Calculated properties

[at 0 K, r²SCAN+rVV10] CdBa2I3Br3 (No. 157): largest clamped Pockels coefficient r = 3.78 pm/V, clamped n³r in the best direction = 35.5 pm/V, largest clamped n³r over the permittivity along the field = 2.64 pm/V
[r²SCAN] AcCa2HF6 (No. 44): energy above competing phases = 50 meV/atom
[r²SCAN] Sc2ZrTe3 (P63/mmc): net moment = 0.0 μB per atom
[GW (G₀W₀@LDA)] Ca3NSb (No. 221): calculated band gap = 0.9 eV
[r²SCAN] Li5Mg2N3 (R-3m): density = 2.00 g/cm³, energy above competing phases = 29 meV/atom, cohesive energy = 3.18 eV/atom
[GGA-PBE] tetragonal Nb4N3: energy of formation = -1.0 eV per atom
[r²SCAN+D4] P2O2NH7 (No. 1): density = 1.40 g/cm³, energy above competing phases = 105 meV/atom
[r²SCAN+rVV10] SiAs2 (P-3m1): energy of formation = 0.2 eV per atom [lab value: SiAs2 (Pbam): formation enthalpy = -11.1 kJ/mol (298 K, direct synthesis drop calorimetry)]
[PET-MAD-S 1.6 (machine-learned potential)] Lu2InN3 (P-3m1): lowest optical phonon at the zone centre (negative if imaginary) = 88.57 cm⁻¹, mean lattice thermal conductivity at 300 K = 19.01 W/(m K), lattice thermal conductivity across the c axis at 300 K = 19.80 W/(m K), lattice thermal conductivity along the c axis at 300 K = 17.42 W/(m K), mean lattice thermal conductivity at 300 K with a single isotope of each element = 19.04 W/(m K)
[HSE] cubic SrCsCl3 (No. 221): calculated least direct gap = 6.53 eV
[LAK] GaSb: volume = 31 Å³ per atom
[r²SCAN] AgKCs6O2 (No. 187): energy of formation = -0.6 eV per atom
[GGA-PBEsol] hexagonal NbB2, pressure: 6 GPa: lattice constant a = 3.078 Å, lattice constant c = 3.263 Å, density = 7.103 g/cm³, mean distance to the nearest neighbour = 1.989 Å, shortest distance from B to its first shell of neighbours = 1.777 Å, longest distance from B to its first shell of neighbours = 1.777 Å [lab value: NbB2 (AlB2 type, P6/mmm) at ambient pressure: a = 3.086, c = 3.306 Å (X-ray diffraction); NbB2 (hexagonal, P6/mmm) at ambient pressure: density = 6.97 g/cm³]
[LDA] ordered Sn0.5Ge0.5O2 (No. 65) (remark: doubtful: it includes the strain energy of another functional's geometry): energy of formation = -2.0 eV per atom
[PBE+D3] GaIn2P3 (No. 119): calculated smallest direct gap = 0.664 eV
[r²SCAN+rVV10] MgCsCl3 (No. 194): net moment = 0.0 μB per atom
[GGA-PBE] Ga5IrU (No. 123): density = 10.16 g/cm³, energy above competing phases = -88 meV/atom, cohesive energy = 4.25 eV/atom, states at Fermi level = 0.45 per eV per atom
[LDA] CdK2Se2O6 (No. 166): lowest optical phonon at the zone centre (negative if imaginary) = -60.24 cm⁻¹, mean electronic relative permittivity = 3.336, long-wavelength refractive index (mean over directions) = 1.826, birefringence (extraordinary less ordinary index) = -0.204
[r²SCAN+rVV10] Sr2SeI2 (No. 62): volume = 35 Å³ per atom
[GGA-PBEsol] Ga2InAs3 (No. 44): calculated band gap = 0.0 eV
[r²SCAN+U+rVV10] Mg2CsCl5 (No. 189): energy of formation = -2.1 eV per atom
[r²SCAN] TiFeCo2 (P4/mmm): density = 7.42 g/cm³, energy above competing phases = 13 meV/atom, cohesive energy = 5.00 eV/atom, states at Fermi level = 0.34 per eV per atom
[GGA-PBEsol] Li8SeO3 (No. 221) (remark: doubtful): hole mass (harmonic mean over directions) = 0.914 m_e
[a study of an altermagnet's splitting in HSE06 (with r²SCAN's k-mesh correction)] MnNaO2 (No. 88) (remark: from a coarse k-mesh): mean altermagnetic splitting in HSE06 = 0.160 eV